{"compound": "monoclinic C6H6N4O", "space_group": "#14", "method": "r2SCAN + SOC", "r2SCAN band gap with spin-orbit coupling [eV]": 2.17}
{"compound": "WMo3Te2Se6", "space_group": "P-6m2", "system": "at 600 K", "method": "r2SCAN+rVV10", "lattice thermal conductivity κL in the a direction [W/(m K)]": 20, "lattice thermal conductivity along [010] [W/(m K)]": 20, "lattice thermal conductivity along the c axis [W/(m K)]": 0.49}
{"compound": "rhombohedral CoCa2Si", "space_group": "#160", "method": "r2SCAN+rVV10", "formation enthalpy [eV/atom]": -0.26}
{"compound": "ZnTi0.625Ge0.375O3", "space_group": "#148", "system": "random alloy", "method": "r²SCAN", "avg. NN spacing (Ti–O) [Å]": 1.97, "avg. NN spacing (Ge–O) [Å]": 1.91}
{"compound": "triclinic C15H15FN4O2S2", "space_group": "#2", "method": "r2SCAN+rVV10 shifted to the HSE06 gap", "long-wavelength limit of the optical refractive index n∞": 1.78, "optical dielectric constant": 3.17, "refractive index at 589 nm": 1.83, "birefringence Δn at long wavelengths": 0.148, "optical anisotropy Δn (589 nm)": 0.174, "Abbe number": 21}
{"compound": "tetragonal Cu3LaSr2O6", "space_group": "#123", "method": "r²SCAN", "me* in the ab plane [m_e]": 0.65, "me* along c [m_e]": 10}
{"compound": "tetragonal Cu2RhTa", "space_group": "#119", "method": "r²SCAN", "total DOS at the Fermi energy calculated with SOC [per eV per atom]": 0.49, "cohesive energy including spin-orbit coupling [eV/atom]": 5.35}
{"compound": "trigonal SnGa2Au2Sr", "space_group": "#164", "method": "r²SCAN", "reflectance (λ = 450 nm) [%]": 67, "reflectance (λ = 550 nm) [%]": 73, "reflectance (λ = 633 nm) [%]": 77, "reflectance (λ = 650 nm) [%]": 78}
{"compound": "Fm-3m TiN(100) on I-42d CuInTe2(001)", "method": "r2SCAN+rVV10 with HSE06 band edges", "remark": "this method failed a lab check: a barrier's change between two metals on one substrate", "n-type Schottky barrier height [eV]": 0.791, "p-type Schottky barrier height [eV]": 0.0399}
{"compound": "triclinic C3H10BaNO9P3", "space_group": "#2", "method": "r2SCAN+rVV10", "energy above the hull (EAH) [meV/atom]": 116, "cohesion energy [eV/atom]": 4.65, "density [g/cm3]": 2.71}
{"compound": "Tm2Au2Sn", "space_group": "P42/mnm", "method": "r²SCAN", "remark": "4f moments left out", "magnetization M [μ_B/atom]": 0.00}
{"compound": "orthorhombic TaCu3Te2S2", "space_group": "#35", "method": "r2SCAN shifted to the HSE06 gap", "long-wavelength limit of the optical refractive index n∞": 2.75, "optical dielectric constant": 7.58, "refractive index at 589 nm": 3.09, "birefringence Δn at long wavelengths": 0.188, "optical anisotropy Δn (589 nm)": 0.298, "lowest photon energy with direct absorption coefficient α_dir ≥ 1 μm⁻¹ [eV]": 2.61}
{"compound": "monoclinic VNp2Cl8", "space_group": "#12", "method": "r2SCAN+U+rVV10", "electron effective mass along [010] [m_e]": 17}
{"compound": "monoclinic AuBa2N2(0 1 0)", "space_group": "#15", "system": "thickness t = 6.4 Å", "method": "r2SCAN+D4", "DOS within ~0.2 eV of EF [states/eV per atom]": 0.660}
{"compound": "RaPa2N4", "space_group": "Fd-3m", "method": "r²SCAN", "formation enthalpy [eV/atom]": -1.67}
{"compound": "TlBr (110)/SiGe (110) interface", "method": "r2SCAN+rVV10", "separation work [J/m^2]": 0.75, "shortest nearest-neighbor distance across the interface [Å]": 2.42}
{"compound": "orthorhombic Zn2LaCa2", "space_group": "#63", "method": "r²SCAN", "(ρλ)_max (worst transport axis) [×10⁻¹⁶ Ω m²]": 77.0}
{"compound": "monoclinic IrAg2BaF8", "space_group": "#10", "system": "neutral missing F atom (v_F) (2-fold site), cell size N_atoms = 36", "method": "r²SCAN", "mean outward relaxation of the nearest neighbours around the defect [Å]": -0.072, "largest host-atom relaxation distance [Å]": 1.393}
{"compound": "Li2AuIn", "space_group": "F-43m", "method": "r²SCAN", "total DOS at the Fermi energy calculated with SOC [per eV per atom]": 0.29}
{"compound": "hexagonal molybdenum diselenide", "space_group": "#187", "method": "r2SCAN+rVV10", "formation enthalpy [eV/atom]": -0.75, "measured": "MoSe2 (P63/mmc): formation enthalpy = -234.2 kJ/mol (powder, 298.15 K, fluorine-combustion calorimetry)"}
{"compound": "monoclinic FeAlO5P", "space_group": "#14", "system": "temperature: 300 K", "method": "r2SCAN+U", "frequency at 50% cumulative lattice thermal conductivity [1/cm]": 58, "frequency at 90% cumulative lattice thermal conductivity [1/cm]": 173}
{"compound": "orthorhombic Ag3CaSr", "space_group": "#63", "system": "Hf atom occupying a Ca lattice site (Hf_Ca), 1 out of 6", "method": "BEEF-vdW", "DOS within ~0.4 eV of EF [states/eV per atom]": 0.519}
{"compound": "tetragonal TiSiSe", "space_group": "#129", "method": "r²SCAN", "NN Si–Si separation [Å]": 2.42, "nearest-neighbour Ti–Se distance [Å]": 2.65}
{"compound": "GeBiTe3", "space_group": "R-3", "system": "+1.5% uniaxial strain along [1-100]", "method": "HSE06+D3(BJ)", "lowest zone-center optical phonon frequency (negative if imaginary) [1/cm]": 31.88}